Ti2AgLi3Cs4Te8 (C2, #5), (001) plane strained biaxially by -2%
functional: PET-OMat-S (machine-learned potential)
volume: 37 Å³ per atom

CrNi3Rh12 (P4/mmm)
functional: r2SCAN + SOC
spin magnetization: 0.32 T

AlW/a-ZrO2 stack
functional: r²SCAN
remark: a learned potential made the glass
work function Φ of the detached electrode: 4.172 eV
work of adhesion Wad for rigid separation: 2.293 J m⁻²

melilite-type MnEu2Si2O7
functional: r2SCAN+U
magnetic moment at the Eu site: 6.78 μ_B
magnetic moment at the Mn site: -4.04 μ_B
lab value: ordered moment 7.3 μB (for Eu, 3 K, neutron powder diffraction), ordered moment 5 μB (for Mn, 3 K, neutron powder diffraction)

W2LuC3 (P6_3/mmc, #194)
functional: r²SCAN
volume: 11 Å³ per atom

SnY4Te2Se (P2/m, #10)
functional: r2SCAN+rVV10
modulus of rigidity (G): 39.6 GPa
Young's modulus: 99.3 GPa
Poisson ratio (ν): 0.25
density: 5.99 g/cm^3
bulk modulus −V(∂P/∂V): 67.0 GPa
universal elastic anisotropy index: 1.5

Au4Pd3Sr2 (Fmmm, #69)
functional: HSE06
computed bandgap energy: 0.0 eV

GaAs0.4375Sb0.5625/Al0.25Ga0.75As0.3125Sb0.6875 on InP(001)
functional: HSE06 + SOC
conduction band step from the first layer to the second layer: 0.333 eV
valence band step from the second layer to the first layer: -0.025 eV
computed band gap Eg of the first layer: 0.693 eV
computed band gap Eg of the second layer: 1.001 eV

Al2Ga3PSb4 (R3m, #160)
functional: MACE-MPA-0 (machine-learned potential)
volume: 28 Å³ per atom

C12H16MgO8 (P21/c)
functional: r2SCAN+rVV10
electron density-of-states effective mass: 10 m0
300 K effective density of conduction-band states NC: 8.3e+20 cm⁻³
energy distance from the lowest conduction band to the next: 0.00 eV
hole eff. mass: 45 m0
m*_DOS,h: 16 m0
Nv at 300 K: 1.6e+21 cm⁻³

RuCo2WP4 (P-6m2, #187)
functional: r²SCAN
5d-projected local density of states at the Fermi level per eV per tungsten atom: 0.15
3d-projected local density of states at the Fermi level per eV per cobalt atom: 0.62
4d-projected local density of states at the Fermi level per eV per ruthenium atom: 0.72
3p-projected local density of states at the Fermi level per eV per phosphorus atom: 0.20

BaCs2P2O6 (R-3m, #166)
functional: r²SCAN
computed lowest direct bandgap: 5.66 eV

Au2O3 (Fdd2), Nd on Au's site
functional: r2SCAN with HSE06 band edges
PL band width W(300 K) for electron capture by the +1 state: 0.27 eV

Cu13Ba (Fm-3c, #226)
functional: r²SCAN
temperature coefficient of resistivity at 300 K: 0.36 % per K
77 K resistivity: 1.2 micro-ohm cm
current-weighted MFP at 300 K: 19 nm
Drude momentum relaxation time at 300 K: 25 fs
κe (Wiedemann–Franz, 300 K): 100 W/(m K)
plasma energy ħω_p: 5.3 eV

UMgNa2Se4 (P2/m, #10)
functional: r2SCAN+rVV10 shifted to the HSE06 gap
computed absorption threshold measured from the band-gap energy: 0.47 eV
threshold energy for direct absorption of 10 per micrometer: 3.03 eV
α_dir(589 nm): 0.00 per μm
maximum theoretical PV efficiency for a 0.5-micrometer-thick absorber (direct absorption only): 8.0 %

In3Co2La3 (C2/m, #12)
functional: r²SCAN
elastic stiffness C44: 46.8 GPa
elastic stiffness C55: 6.4 GPa
elastic stiffness C66: 35.8 GPa
elastic stiffness C15: 12.7 GPa
elastic stiffness C25: -7.4 GPa
elastic stiffness C35: 1.4 GPa

Na4CrV3O8 (C2/m)
functional: r2SCAN+U
net magnetization: 0.070 T

K2NiF4-type MnSr2O4
functional: r2SCAN+U
K/G: 1.62
longitudinal speed of sound: 6.79 km/s
shear wave velocity: 3.95 km/s
average sound speed v_avg: 4.38 km/s
characteristic Debye temperature Θ: 558 K
minimum phonon thermal conductivity: 1.5 W/(m K)

AuCoF5 (C2/c, #15)
functional: r2SCAN+U shifted to the HSE06 gap
n (λ = 589 nm, E nearly ⊥ ab): 1.65
refractive index nb at 589 nm: 2.50
refractive index at 589 nm for light polarized at 6° to a: 2.66

Ta2CoAs (Amm2)
functional: r²SCAN
magnetization M: 0.0 Bohr magnetons per atom

Mo2WSc (Imm2, #44)
functional: r²SCAN
optical dielectric constant (real part, 633 nm): -2.9
imaginary part of the dielectric function at 633 nm: 31

Nb3TiMg4N8 (R-3m, #166)
functional: r²SCAN
3d-projected local density of states at the Fermi level per eV per titanium atom: 0.70
4d-projected local density of states at the Fermi level per eV per niobium atom: 0.76
2p-projected local density of states at the Fermi level per eV per nitrogen atom: 0.14

Ru5Hf4Sc (P4/mmm, #123)
functional: r²SCAN
product of resistivity and electron mean free path along the least favourable axis: 23.7 ×10⁻¹⁶ Ω m²

TaAl2ZnS6 (P1, #1)
functional: r2SCAN+rVV10
magnetization M: 0.0 Bohr magnetons per atom